Calculated properties

| Formula | Space group | Theory | r2SCAN-calculated heat capacity Cp at room temperature [J/(mol K)] | observed |
|---|---|---|---|---|
| SrNiAl2 | Cmcm, No. 63 | r2SCAN, quasi-harmonic to first order, at constant pressure, with the electrons' part, if any | 94.4 | - |
| BeSiO3 | Ibam, No. 72 | r2SCAN, quasi-harmonic to first order, at constant pressure, with the electrons' part, if any | 71.5 | - |
| AgSnSe2 | R-3m, No. 166 | r2SCAN+rVV10, quasi-harmonic to first order, at constant pressure, with the electrons' part, if any | 102.0 | - |
| YZrAs2 | R-3m, No. 166 | r2SCAN, quasi-harmonic to first order, at constant pressure, with the electrons' part, if any | 97.2 | - |
| Mn2CrO4 | C2/c, No. 15 | r2SCAN, quasi-harmonic to first order, at constant pressure, with the electrons' part, if any | 133.7 | - |
| CaPd3O6 | Cmmm, No. 65 | r2SCAN, quasi-harmonic to first order, at constant pressure, with the electrons' part, if any | 188 | - |
| orthorhombic CaZrO3 | Pnma, No. 62 | r2SCAN, quasi-harmonic to first order, at constant pressure, with the electrons' part, if any | 101.5 | heat capacity 99.2 J/(mol K) (300 K) |
| ScNiBC | P4/nmm, No. 129 | r2SCAN, quasi-harmonic to first order, at constant pressure, with the electrons' part, if any | 75.2 | - |
| ZrGeO4 | I4_1/a, No. 88 | r2SCAN, quasi-harmonic to first order, at constant pressure, with the electrons' part, if any | 108.0 | - |
| ordered Hf1.5Ti0.5Ni | Fd-3m, No. 227 | r2SCAN, quasi-harmonic to first order, at constant pressure, with the electrons' part, if any | 75.6 | - |
| Mg2IrCu3 | R-3m | r2SCAN, quasi-harmonic to first order, at constant pressure, with the electrons' part, if any | 144.6 | - |
| PaC2 | I4/mmm, No. 139 | r2SCAN, quasi-harmonic to first order, at constant pressure, with the electrons' part, if any | 58.8 | - |
| Zn4Be3Si3O13 | P-43n, No. 218 | r2SCAN, quasi-harmonic to first order, at constant pressure, with the electrons' part, if any | 368 | - |
| CoAl3O6 | R32, No. 155 | r2SCAN, quasi-harmonic to first order, at constant pressure, with the electrons' part, if any | 162 | - |
| stannite-type Cu2HgSiTe4 | - | r2SCAN, quasi-harmonic to first order, at constant pressure, with the electrons' part, if any | 192.8 | - |
| Lu3Au3Sb4 | I-43d | r2SCAN, quasi-harmonic to first order, at constant pressure, with the electrons' part, if any | 251 | - |
| Sc5O7 | C2/m, No. 12 | r2SCAN, quasi-harmonic to first order, at constant pressure, with the electrons' part, if any | 238 | - |
| Tm | Fm-3m | r2SCAN, quasi-harmonic to first order, at constant pressure, with the electrons' part, if any | 25.9 | Tm (hexagonal, P63/mmc): heat capacity 27 J/(mol K) (298 K) |
| HfCu | P4/nmm | r2SCAN, quasi-harmonic to first order, at constant pressure, with the electrons' part, if any | 49.6 | - |
| ordered Mg0.25Zn0.75O | Cm, No. 8 | r2SCAN, quasi-harmonic to first order, at constant pressure, with the electrons' part, if any | 39.2 | - |
| PbGa2O4 | Ama2, No. 40 | r2SCAN, quasi-harmonic to first order, at constant pressure, with the electrons' part, if any | 136.5 | - |
| Cs2HgSnS4 | P2_1/c, No. 14 | r2SCAN+rVV10, quasi-harmonic to first order, at constant pressure, with the electrons' part, if any | 192.0 | - |
| Y-123 (Ba2YCu3O7) | - | r2SCAN, quasi-harmonic to first order, at constant pressure, with the electrons' part, if any | 286 | heat capacity 287 J/(mol K) (ceramic, 297 K, 86% dense) |
| Cr3Si-type Nb3Sb | - | r2SCAN, quasi-harmonic to first order, at constant pressure, with the electrons' part, if any | 96.4 | Nb0.75Sb0.25 (alloy, Pm-3n): heat capacity 24.45 J/(mol K) (300 K, heat-pulse calorimetry) |